Simulation summary

Compound, Symmetry, System, experimental value, Method, Remark, Result
n = 2 Ruddlesden–Popper Sr3Ti2O7, -, +0.8% biaxial strain parallel to (001), "unstrained Sr3Ti2O7 (I4/mmm): electronic permittivity = 4.7 (powder, infrared reflectivity fit)", r2SCAN meta-GGA, -, lowest optical phonon at the zone centre (negative if imaginary) 15.79 cm⁻¹; mean electronic relative permittivity 4.897; long-wavelength refractive index (mean over directions) 2.213; birefringence (extraordinary less ordinary index) -0.036
CoCrS3 (cobalt chromium sulfide), P2_1/m, T/K = 600, -, r2SCAN meta-GGA, -, cubic forces at classical thermal displacements percent of harmonic 22; four phonon percent of heat carrying phonons scattering 6; tunnelling percent of conductivity 4
CaLi2In, Fm-3m, -, -, WC, -, volume 21.6 Å³ per atom
Gd2PtAl4Ge2, I4/mmm, -, -, r2SCAN meta-GGA, -, plasma frequency 3.39 eV; rms Fermi velocity 5.12 ×10⁵ m/s; resistivity times mean free path 22.7 ×10⁻¹⁶ Ω m²; lowest plasma frequency 1.49 eV; highest plasma frequency 4.01 eV; resistivity times mean free path along best axis 16.3 ×10⁻¹⁶ Ω m²
LiCaTmF6 (lithium calcium thulium fluoride), P4_2nm, -, -, r2SCAN meta-GGA, -, nearest neighbours (Li–F) 2.10 Å; nearest neighbours (Tm–F) 2.13 Å; nearest neighbours (Ca–F) 2.22 Å
CaPtIrO6 (calcium platinum iridium oxide), P-31c, -, -, r2SCAN meta-GGA, -, highest phonon frequency 687 cm-1; mean phonon frequency 377 cm-1; Debye temperature of the mean phonon frequency 723 K; widest phonon gap 142 cm-1; zero point energy 70.1 meV/atom; isochoric specific heat at 298 K 0.318 J/(g K)
C1 Co2 Ge1 Si1 Y2, Cm, -, -, r2SCAN meta-GGA, -, shear modulus 76.7 GPa; Young's modulus 190 GPa; Poisson ratio 0.24; density 6.19 g/cm³; hydrostatic bulk modulus 121 GPa; universal anisotropy index 0.56
PtS (platinum sulfide), P4_2/m, "(001) face, terminated by a half layer of Pt, with 2 S beneath, from the bulk band edges", -, r2SCAN meta-GGA, -, surface electron affinity 5.35 eV
I2 Pb1 Sb1 Y1, P3m1, -, -, r²SCAN shifted to the HSE06 gap with spin–orbit coupling, -, refractive index at long wavelengths 3.01; electronic permittivity 9.08; refractive index at 589 nm 3.86; birefringence at long wavelengths 0.088; birefringence at 589 nm 0.469; onset of direct absorption at 1 per μm 1.87 eV
SbF3, Ama2, -, optical gap = 4.3 eV (UV-vis-NIR absorption edge), GW (G₀W₀@r²SCAN), -, calculated band gap 7.10 eV
Sc-Cu-Ga compound ScCu6Ga6, Immm, -, -, r2SCAN meta-GGA, -, "electrons per atom (filled shells, Sc 3d) 2.0; band centre from the Fermi level (filled shells, Sc 3d) -1.99 eV; electrons per atom (filled shells, Cu 3d) 9.7; band centre from the Fermi level (filled shells, Cu 3d) -3.68 eV; electrons per atom (filled shells, Ga 4s) 1.2; band centre from the Fermi level (filled shells, Ga 4s) -6.77 eV"
Br4 Cd1 Ge1, C2/m, -, -, r²SCAN+rVV10, -, volume 29.0 Å³ per atom
Al2 S14 Si1 Y6, P3, -, -, r²SCAN shifted to the HSE06 gap, -, refractive index at long wavelengths 2.49; electronic permittivity 6.18; refractive index at 589 nm 2.61; birefringence at long wavelengths 0.015; birefringence at 589 nm 0.016; Abbe number 16
Ir-Mn compound IrMn, P4/mmm, -, -, BLYP+SOC, -, calculated band gap 0.00 eV
CsMgMoF6, Imma, -, -, r²SCAN+U, -, volume 16.5 Å³ per atom
BiCrO4, Cmcm, -, -, r²SCAN+U, -, energy above hull 63 meV/atom; density 5.95 g/cm³; formation energy with spin-orbit coupling -1.553 eV/atom
La-In-Bi compound La2InBi4, P-4m2, -, -, r²SCAN+rVV10, -, volume 32.7 Å³ per atom
GaN (gallium nitride), -, (As(N)–Sn(Ga)) defect complex, -, r2SCAN meta-GGA, -, binding energy (positive if they attract) (As_N(0) + Sn_Ga(+1) → As_N–Sn_Ga(+1)) -0.14 eV
Fe-Ru compound FeRu3, I4/mmm, -, -, r²SCAN+rVV10, not the ground state, volume 13.1 Å³ per atom
O55.56Na22.22Si22.22 glass, -, Cr(Si) center, -, HSE06 hybrid DFT, this method failed its lab check; a learned potential made the glass; HSE06 spreads holes too much in silica; the carrier often lies away from the defect, standard deviation over sites of the transition level above valence band (+2/+1) 0.28 eV
MgCdSe2 (magnesium cadmium selenide), R3m, -, -, mTASK, -, calculated smallest direct gap 3.180 eV
Pt-Cu compound Pt2Cu13, P-1, -, -, r²SCAN+SOC, doubtful: it includes the strain energy of another functional's geometry, formation energy -0.07 eV per atom
Cs3Mo2Cl9 (cesium molybdenum chloride), P6_3/mmc, -, -, HSE06 hybrid DFT, -, electronic permittivity 3.05; refractive index 1.75; birefringence 0.083; reflectance below the gap 0.074; electronic polarisability 39.6 Å³ per formula unit
Mo-Co-Rh compound MoCo2Rh, Cmcm, -, -, r2SCAN meta-GGA, -, nearest neighbours (Mo–Co) 2.52 Å; nearest neighbours (Co–Rh) 2.55 Å
TlBaPbBiAsF5, Pmn21, -, -, rev-vdW-DF2, -, magnetic moment 0.00 μB per atom
PtV5Te12 (platinum vanadium telluride), Cm, -, -, HSE06 hybrid DFT, -, calculated band gap 0.00 eV
Cu2SrSnSe4, I-42m, at 4 GPa, -, PET-OMAD-S (machine-learned potential), -, volume 22.0 Å³ per atom
Fm-3m CoSi2(110) on Cmcm Ta3N5(001), -, -, -, r²SCAN+rVV10 with HSE06 band edges, this method failed a lab check: a barrier's change between two metals on one substrate, electron barrier 1.07 eV; hole barrier 1.16 eV
Ni-Ga compound Ni2Ga3, Cm, -, -, r2SCAN meta-GGA, -, formation energy -0.37 eV per atom
Cl1 La1 S1, P2_1/c, -, -, r²SCAN+rVV10, -, formation energy -2.68 eV per atom
C2 Mg1 O6 Rb2, R-3m, -, -, optB88-vdW, -, formation energy -2.12 eV per atom
HgZr2Br4, C2/m, -, -, r²SCAN+rVV10, -, nearest neighbours (Zr–Br) 2.75 Å; nearest neighbours (Hg–Hg) 3.46 Å